First-principles data

gamma-TeO$_{2}$; DFT-HSE06; computed least direct gap: 4.58 eV; computed band gap with spin-orbit coupling: 4.12 eV; density: 5.37 g/cm³; energy above competing phases: 11 meV/atom; vs measured: TeO2 (P41212): optical gap 3.5 eV; TeO2 (alpha-TeO2 (paratellurite), P41212): smallest direct gap 3.79 eV (powder, diffuse reflectance spectroscopy); TeO2 (α (paratellurite), P41212): density 6 g/cm³ (single crystal)